First-principles data

Task: estimate the DFT (PBE) result for Li5OI3 in P4/m, #83.
Answer: density 3.81 g/cm³, energy above competing phases 113 meV/atom and cohesive energy 3.01 eV/atom

Q: What does r2SCAN+rVV10 give for chalcopyrite cadmium germanium diphosphide?
A: The density is 4.62 g/cm³, the energy above competing phases is -24 meV/atom and the cohesive energy is 3.28 eV/atom.
In the lab, it shows a density of 4.618 g/cm³ (chalcopyrite, X-ray).

Q: What does PBEsol+DMFT at 600 K give for KNi3TeO8 in R-3 (double counting: following, kelvin: 600)?
A: The magnetic ions' share of the states at the poorer edge of that gap is 46 %.

Task: estimate the r2SCAN+rVV10 result for Zr2CTe2 in R-3m, #166.
Answer: computed band gap 0.00 eV

Task: estimate the r2SCAN+rVV10 result for Ba2OSe in R-3m, #166.
Answer: energy of formation -2.49 eV/atom

Q: What does r2SCAN+SOC give for LaAuGe in P63mc, #186 (under biaxial strain of -0.75% in the (0001) plane)?
A: The energy relative to the unstrained cell is 1.239 meV/atom and the mean in-plane stress, positive in tension is -1.140 GPa.

Q: What does r2SCAN+rVV10 give for Cs2P2Se6 in Immm, #71?
A: The density is 4.13 g/cm³, the energy above competing phases is -5 meV/atom and the cohesive energy is 3.16 eV/atom.

Q: What does r2SCAN meta-GGA give for Li2BrO2(ClO2) in Cm, #8?
A: The electronic permittivity is 2.63.

Task: estimate the r2SCAN meta-GGA result for RbKVO3 in Cmcm, #63 (remark: the magnetic order is undecided).
Answer: net moment 0.17 μB/atom

Task: estimate the r2SCAN meta-GGA result for TiVSi4 in Amm2, #38.
Answer: computed band gap 0.00 eV

Q: What does r2SCAN meta-GGA give for CsPd2Bi2 in I4/mmm?
A: The density is 7.98 g/cm³, the cohesive energy is 3.03 eV/atom and the states at Fermi level is 0.498 per eV per atom.

Task: estimate the r2SCAN meta-GGA result for TiFe2Co4Al in P4/mmm, #123.
Answer: density 7.38 g/cm³, energy above competing phases 59 meV/atom, cohesive energy 4.92 eV/atom and states at Fermi level 0.22 per eV per atom

Task: estimate the r2SCAN meta-GGA result for Gd3Ag7In2 in I4/mmm, #139.
Answer: shear modulus 19.1 GPa and Young's modulus 53 GPa

Task: estimate the DFT (PBE) result for cubic barium metastannate.
Answer: lowest optical phonon at the zone centre (negative if imaginary) 113.8 cm⁻¹

Task: estimate the r2SCAN meta-GGA result for Ra3BaSi2O4 in Pmn21, #31.
Answer: bulk modulus 41 GPa

Task: estimate the SevenNet-0+D3(BJ) (machine-learned potential) result for a nanosheet of cadmium dichloride in R-3m, #166 (1 monolayer).
Answer: cleavage energy 0.18 J/m2

Q: What does r2SCAN+U give for NaNi3O4 in Immm, #71?
A: The energy of formation is -1.27 eV/atom.

Task: estimate the r2SCAN+rVV10 result for Ag2HgP2 in Cmcm.
Answer: computed band gap 0.29 eV

Task: estimate the r2SCAN+U result for LiNiFeF5 in C2/c, #15.
Answer: density 3.47 g/cm³

Task: estimate the r2SCAN meta-GGA result for Nb2B3 in Cmcm.
Answer: density 7.19 g/cm³, energy above competing phases -7 meV/atom, cohesive energy 7.11 eV/atom and states at Fermi level 0.27 per eV per atom

Q: What does DFT (PBEsol) give for infinite-layer CaCuO2?
A: The lowest optical phonon at the zone centre (negative if imaginary) is 114.6 cm⁻¹, the resistivity from phonons at 300 K (in the basal plane) is 4.266 μΩ cm, the resistivity from phonons at 300 K (along c) is 237.8 μΩ cm, the electron-phonon coupling constant λ is 0.110 and the electrons' mean free path at 300 K is 30.65 nm.

Task: estimate the phonons alone in PBEsol, at 300 K result for Y3PbN in Pm-3m, #221.
Answer: mean free path of electrons at 300 K 4.2 nm

Q: What does r2SCAN meta-GGA give for Pd2BC2 in I4/mmm, #139?
A: The density of states within about 0.2 eV of the Fermi level is 0.352 states/eV per atom, the Drude plasma energy (mean over directions) is 4.928 eV, the Drude plasma energy (in the basal plane) is 5.467 eV, the Drude plasma energy (along c) is 3.618 eV, the resistivity times mean free path, ρλ (mean over directions) is 11.86 10⁻¹⁶ Ω m² and the resistivity times mean free path, ρλ (in the basal plane) is 10.29 10⁻¹⁶ Ω m².

Task: estimate the MACE-MPA-0 (machine-learned potential) result for zinc-blende InP in F-43m (+0.75% biaxial strain in the (111) plane).
Answer: volume 27.0 Å³/atom
In the lab, unstrained InP (F-43m) shows a volume of 25.41 Å³/atom (diffraction).